Computed values

[HSE06+D3] orthorhombic caesium hydroxide in Cmc21: unit-cell parameter a = 4.289 Å, unit-cell parameter b = 11.230 Å, c-axis lattice parameter = 4.397 Å
[r²SCAN] tetragonal P2 Sc1 Ti3 in I4mm: unit-cell parameter a = 3.654 Å, c-axis lattice parameter = 14.07 Å, mass density = 4.427 g cm⁻³, mean distance to the closest neighbouring atom = 2.612 Å, average distance between P and its 9 nearest neighbours = 2.641 Å
[r²SCAN] VRu2Ga in Fm-3m: unit-cell parameter a = 5.973 Å, mass density = 10.06 g cm⁻³, mean distance to the closest neighbouring atom = 2.587 Å; vs expt.: a = 5.989 Å
[r²SCAN] In2GaN3 in C2221, O substituting for N (next to 1 Ga and 3 In), 1 in 12: unit-cell parameter a = 4.866 Å, unit-cell parameter b = 14.46 Å, c-axis lattice parameter = 4.839 Å, average distance from the dopant site to its 4 nearest neighbors = 2.169 Å, relative variation of the volume per atom = 0.962 %
[r²SCAN] tetragonal Cu3 Ni4 in I4/mmm: unit-cell parameter a = 2.482 Å, c-axis lattice parameter = 24.74 Å, mass density = 9.271 g cm⁻³, mean distance to the closest neighbouring atom = 2.448 Å, distance from copper to the closest atom in its first coordination shell = 2.482 Å, largest Cu–ligand distance in the first coordination shell = 2.537 Å
[revPBE] HfAu3 in Pmmn: unit-cell parameter a = 4.887 Å, unit-cell parameter b = 6.145 Å, c-axis lattice parameter = 4.981 Å
[r2SCAN+D3(BJ)] trigonal Ga7 In1 Se5 Te3 in P3m1, tin at the gallium position (Sn_{Ga}) (site 3 of 7), sublattice concentration 1/21: unit-cell parameter a = 3.926 Å, c-axis lattice parameter = 33.08 Å, average distance from the dopant site to its 4 nearest neighbors = 2.792 Å, relative variation of the volume per atom = 0.826 %
[r²SCAN] rhombohedral Mg1 Pb3 S5 Sn1 in R3m: unit-cell parameter a = 4.078 Å, c-axis lattice parameter = 50.80 Å, mass density = 6.297 g cm⁻³, mean distance to the closest neighbouring atom = 2.866 Å, minimum nearest-neighbour distance = 2.717 Å
[PBEsol] fergusonite gadolinium orthoniobate, zirconium at the niobium position (Zr_{Nb}), sublattice concentration 1/4: unit-cell parameter a = 7.092 Å, unit-cell parameter b = 10.98 Å, c-axis lattice parameter = 5.118 Å, average distance from the dopant site to its 4 nearest neighbors = 2.014 Å, relative variation of the volume per atom = 0.514 %
[r²SCAN] tetragonal zinc aluminum selenide in I41/amd: unit-cell parameter a = 7.493 Å, c-axis lattice parameter = 10.58 Å
[HSE06] Ba2TiO4 in P21/c, H substituting for O (site 1 of 4), 1 in 16: unit-cell parameter a = 6.180 Å, unit-cell parameter b = 7.690 Å, c-axis lattice parameter = 11.82 Å, ⟨dNN⟩ at the dopant site = 1.917 Å, relative variation of the volume per atom = 0.420 %
[HSE06] orthorhombic P1 Rb1 Se6 in Pca21: unit-cell parameter a = 12.226 Å, unit-cell parameter b = 7.095 Å, c-axis lattice parameter = 11.741 Å; vs expt.: a = 11.776, b = 6.858, c = 11.46 Å (293 K, diffraction, on the paper's own axes)
[r²SCAN] orthorhombic Mo6 Nb1 Ta5 in Immm: unit-cell parameter a = 4.559 Å, unit-cell parameter b = 6.441 Å, c-axis lattice parameter = 13.64 Å, mass density = 13.05 g cm⁻³, mean distance to the closest neighbouring atom = 2.783 Å, distance from molybdenum to the closest atom in its first coordination shell = 2.781 Å
[r²SCAN] Ce2N2Cl5 in Cmmm, at 4 GPa: unit-cell parameter a = 8.175 Å, unit-cell parameter b = 13.37 Å, c-axis lattice parameter = 3.964 Å, mass density = 3.722 g cm⁻³, mean distance to the closest neighbouring atom = 2.414 Å, distance from cerium to the closest atom in its first coordination shell = 1.982 Å
[r²SCAN] Ba3RuCu2O9 in P-3m1: unit-cell parameter a = 5.631 Å, c-axis lattice parameter = 6.977 Å
[HSE06] Rb3TaSe4 in I-43m: unit-cell parameter a = 8.410 Å, mass density = 4.206 g cm⁻³, mean distance to the closest neighbouring atom = 2.789 Å